Simulation summary

According to rev-vdW-DF2, a sheet of CdTeMoO6 [P-421m] (1 layer) has a cleavage energy E_cl of 0.45 J m-2. According to r2SCAN, Ga8CeK [P4/mmm, tetragonal] has a magnetic moment per atom of 0.10 μ_B/atom. According to HSE06@PBE, Al2Ga4P3As3 [Cm, monoclinic] (+3% strain applied along the [010] axis) has a calculated band gap of 1.43 eV. At the r2SCAN level, NaLiSb2O4 [P-1] shows a Debye-averaged speed of sound of 2.10 km/s, a fastest elastic wave speed in any crystal direction of 3.47 km/s, a speed of the slowest acoustic mode in its slowest direction of 1.70 km/s, an acoustic impedance Z (polycrystal) of 13.0 MRayl and an amorphous limit of the lattice thermal conductivity at 300 K from the Cahill model of 0.57 W/mK. At the r²SCAN+rVV10 level, ZrMnN [P4/nmm, tetragonal] shows a formation enthalpy of -1.28 eV/atom. At the GLLB-SC level, Al2InN3 [I-4m2, tetragonal] shows a harmonic mean of the directional hole effective masses of 0.639 mₑ. At the LDA level, hexagonal Li3P [P63/mmc] (+2% biaxial strain in the (11-20) plane, other dimensions held) shows a harmonic mean of the directional hole effective masses of 0.589 mₑ. According to HSE06, Be2PH [R-3m, rhombohedral] has a calculated E_g^dir of 3.32 eV. According to r²SCAN+rVV10, AlThCN [Cmcm, orthorhombic] has a calculated band gap of 0.00 eV. At the HSE06@PBE level, LiNO3 (lithium nitrate) [R-3c, rhombohedral] ((0001)-plane biaxial strain: +2.4%) shows a calculated minimum vertical band gap of 5.599 eV. According to HSE06@PBE, antifluorite dipotassium monosulfide (pressure: 6 GPa) has a calculated minimum vertical band gap of 4.418 eV. According to PBE0, GaAlAs2 [P3m1] (+3.6% uniaxial strain along [0001]) has a calculated band gap of 2.03 eV. According to PBEsol, hcp Cd [P63/mmc] has a room-temperature resistivity of 10.1 uOhm cm. In experiments on it, the resistivity is 7.7 μΩ cm (hexagonal). At the r²SCAN+rVV10 level, Ga3InHg2Te8 [P-4, tetragonal] shows a calculated E_g^dir of 1.10 eV. At the HSE06@PBE level, MoSeTe [Pm, monoclinic] ((001)-plane biaxial strain: +1.6%) shows a calculated band gap of 0.98 eV. According to r²SCAN with independent particles and HSE06's gap, at 1550 nm, MgIn2Se4 (magnesium indium selenide) [P-1, triclinic] (gap: HSE06, wavelength: 1550, thickness: 500) has a sub-direct-gap refractive index n(1550 nm) of 2.51 and a birefringence Δn at 1550 nm for a photon energy below the direct gap of 0.069. At the r2SCAN level, ZnBe(SeCN)4 [P21] shows a calculated E_g^dir of 3.74 eV. At the r²SCAN+rVV10 level, HgIr2Te [P-6m2, hexagonal] shows a magnetic moment per atom of 0.00 μ_B/atom. At the r²SCAN+U+rVV10 level, TiMnI5 [C2/m, monoclinic] shows a formation enthalpy of -0.89 eV/atom. According to r2SCAN, GaLaBaO4 [I4mm, tetragonal] has an average volume per atom of 14.2 Å3/atom. Experiment gives GaLaBaO4 (P212121) a volume of 15.42 Å³/atom (diffraction). At the r²SCANh level, Sr5Ta4O15 [P-3c1] shows a magnetic moment per atom of 0.00 μ_B/atom. According to HSE06, BiNbO4 (bismuth orthoniobate) [P2_1, monoclinic] has a calculated band gap of 3.95 eV. Measurements on BiNbO4 (phase not stated) find a band gap of 2.6 eV. At the PBE level, rock-salt NaF [Fm-3m] shows a harmonic mean of the directional hole effective masses of 2.412 mₑ. According to r²SCAN+rVV10, LiAs3O4Br2 [Pc, monoclinic] has a calculated density of 4.37 g/cm^3 and a cohesive energy of 3.77 eV/atom. At the r2SCAN level, Ca2RhSi2 [C2/m] shows a magnetic moment per atom of 0.00 μ_B/atom. According to r²SCAN+rVV10, BaSi5 [Imma, orthorhombic] has a formation enthalpy of -0.12 eV/atom. According to r²SCAN+rVV10, the (111) face of Tc2WZr [Fm-3m, cubic] has a specific surface energy of 3.37 J m-2. At the r2SCAN level, Al2CaGe2 [P-3m1, trigonal] shows a mean density of states in a window of roughly ±0.2 eV centred on E_F of 0.061 states/eV per atom. According to DD-r²SCANH with spin-orbit coupling, BiTaO4 (bismuth orthotantalate) [Pnna, orthorhombic] has a calculated band gap of 4.81 eV. Experimentally, BiTaO4 (P-1) has a band gap of 3.06 eV (powder, UV-vis diffuse reflectance). According to r2SCAN, FeCaNaF6 [P3, trigonal] has a calculated density of 3.67 g/cm^3, an energy above the convex hull of competing phases of 50 meV/atom and a cohesive energy of 4.67 eV/atom. According to r2SCAN, Cs2LiLuI6 [Fm-3m] has an average volume per atom of 42.5 Å3/atom. At the r2SCAN level, Ba2SrTi3O9 [P3m1] shows a harmonic mean of the directional hole effective masses of 1.415 mₑ.